{"compound": "tetragonal La6InGa", "space_group": "P4/mmm", "method": "GGA-PBEsol", "bulk resistivity at room temperature [μΩ cm]": 134.7}
{"compound": "MoP", "space_group": "P-6m2", "system": "-1.5% uniaxial strain along [11-20]", "method": "GGA-PBEsol", "bulk resistivity at room temperature [μΩ cm]": 10.0}
{"compound": "infinite-layer CaCuO2", "system": "biaxially strained by +2% in the (100) plane", "method": "GGA-PBEsol", "bulk resistivity at room temperature [μΩ cm]": 7.6}
{"compound": "cubic MoW7", "space_group": "Im-3m", "method": "GGA-PBEsol", "remark": "doubtful: the k-mesh, or the interpolation on it, may be too coarse", "bulk resistivity at room temperature [μΩ cm]": 6.0}
{"compound": "alpha-Ti", "space_group": "P6_3/mmc", "system": "biaxially strained by -1.2% in the (0001) plane", "lab value": "unstrained Ti (α, hcp, P63/mmc): resistivity 42 μΩ cm (293 K)", "method": "GGA-PBEsol", "bulk resistivity at room temperature [μΩ cm]": 45.0}
{"compound": "fluorite-type CoSi2", "space_group": "Fm-3m", "system": "-1% uniaxial strain along [110]", "lab value": "unstrained CoSi2 (fluorite, Fm-3m): resistivity 15 μΩ cm (298 K, approximate)", "method": "GGA-PBEsol", "bulk resistivity at room temperature [μΩ cm]": 9.0}
{"compound": "tetragonal HfScN2", "space_group": "P4/mmm", "system": "(1,1) superlattice", "method": "r²SCAN", "bulk resistivity at room temperature [μΩ cm]": 10.3}
{"compound": "fluorite-type NbH2", "space_group": "Fm-3m", "method": "r²SCAN", "bulk resistivity at room temperature [μΩ cm]": 13.2}
{"compound": "hexagonal TaMoN2", "space_group": "P-6m2", "method": "GGA-PBEsol", "remark": "doubtful", "bulk resistivity at room temperature [μΩ cm]": 33.8}
{"compound": "rock-salt HfN", "system": "P = 10 GPa", "lab value": "HfN (fcc, Fm-3m) at ambient pressure: resistivity 33 μΩ cm", "method": "GGA-PBEsol", "bulk resistivity at room temperature [μΩ cm]": 9.7}
{"compound": "hcp Mg", "space_group": "P6_3/mmc", "system": "biaxially strained by +1.5% in the (10-10) plane", "lab value": "unstrained Mg (HCP, P63/mmc): resistivity 4.5 μΩ cm (298 K)", "method": "GGA-PBEsol", "bulk resistivity at room temperature [μΩ cm]": 3.9}
{"compound": "B2 MgY", "space_group": "Pm-3m", "system": "uniaxial ε_[110] = +2.4%, ε_⊥ = 0", "method": "GGA-PBEsol", "bulk resistivity at room temperature [μΩ cm]": 46.3}
{"compound": "tetragonal NbSiAs", "space_group": "P4/nmm", "lab value": "resistivity 410 μΩ cm (300 K)", "method": "GGA-PBEsol", "remark": "doubtful", "bulk resistivity at room temperature [μΩ cm]": 38.9}
{"compound": "hexagonal LuBe5", "space_group": "P6/mmm", "method": "r²SCAN", "bulk resistivity at room temperature [μΩ cm]": 10.9}
{"compound": "cubic LuH2", "lab value": "resistivity 9.3 μΩ cm (cubic fluorite, 295 K, four-probe resistivity)", "method": "GGA-PBEsol", "bulk resistivity at room temperature [μΩ cm]": 11.8}
{"compound": "tetragonal Ni2GaSi3", "space_group": "P-4m2", "method": "GGA-PBEsol", "bulk resistivity at room temperature [μΩ cm]": 7.0}
{"compound": "B2 ZrRu", "system": "P = 4 GPa", "method": "GGA-PBEsol", "bulk resistivity at room temperature [μΩ cm]": 6.0}
{"compound": "TaIr2Al", "space_group": "P4/mmm", "method": "GGA-PBEsol", "bulk resistivity at room temperature [μΩ cm]": 7.7}
{"compound": "B2 MgAu", "space_group": "Pm-3m", "system": "uniaxial ε_[001] = -2.4%, ε_⊥ = 0", "method": "GGA-PBEsol", "bulk resistivity at room temperature [μΩ cm]": 5.1}
{"compound": "Au", "space_group": "Fm-3m", "system": "at 4 GPa", "lab value": "Au (fcc, Fm-3m) at ambient pressure: resistivity 2.22 μΩ cm (298 K)", "method": "GGA-PBEsol", "bulk resistivity at room temperature [μΩ cm]": 2.1}
{"compound": "L10 TiAl", "system": "biaxially strained by +3% in the (001) plane", "lab value": "unstrained TiAl (phase not stated): resistivity 48.5 μΩ cm (fused sample)", "method": "GGA-PBEsol", "bulk resistivity at room temperature [μΩ cm]": 19.7}
{"compound": "trigonal ZrNbCN", "space_group": "P3m1", "method": "r²SCAN", "bulk resistivity at room temperature [μΩ cm]": 24.4}
{"compound": "tetragonal ZrTiC2", "space_group": "P4/nmm", "system": "(2,2) superlattice", "method": "GGA-PBEsol", "bulk resistivity at room temperature [μΩ cm]": 22.8}
{"compound": "HfNbN", "space_group": "P4/nmm", "method": "GGA-PBEsol", "bulk resistivity at room temperature [μΩ cm]": 24.5}
{"compound": "hexagonal WTiC2", "space_group": "P-6m2", "system": "fixed WMoC2 cell", "method": "GGA-PBEsol", "bulk resistivity at room temperature [μΩ cm]": 61.7}
{"compound": "cubic LiIn", "space_group": "Pm-3m", "system": "fixed LiAg cell", "method": "GGA-PBEsol", "bulk resistivity at room temperature [μΩ cm]": 4.8}
{"compound": "L12 Pt3Sn", "space_group": "Pm-3m", "system": "at 4 GPa", "lab value": "Pt3Sn (Pm-3m): resistivity 162 μΩ cm (film, 60 nm, 295 K, DC transport on a Hall bar)", "method": "GGA-PBEsol", "remark": "doubtful", "bulk resistivity at room temperature [μΩ cm]": 51.7}
{"compound": "tetragonal CaNi2P2", "space_group": "I4/mmm", "method": "GGA-PBEsol", "bulk resistivity at room temperature [μΩ cm]": 12.4}
{"compound": "tetragonal LuCoAl5", "space_group": "P4/mmm", "method": "GGA-PBEsol", "bulk resistivity at room temperature [μΩ cm]": 9.7}
{"compound": "rock-salt ZrC", "space_group": "Fm-3m", "system": "-1.5% biaxial strain in the (001) plane", "lab value": "unstrained ZrC (cubic (A1), Fm-3m): resistivity 42 μΩ cm", "method": "GGA-PBEsol", "bulk resistivity at room temperature [μΩ cm]": 14.2}
{"compound": "trigonal AgCuGa", "space_group": "P3m1", "method": "GGA-PBEsol", "bulk resistivity at room temperature [μΩ cm]": 8.6}
{"compound": "tetragonal LiMgPdAl", "space_group": "P4/nmm", "method": "r²SCAN", "bulk resistivity at room temperature [μΩ cm]": 7.2}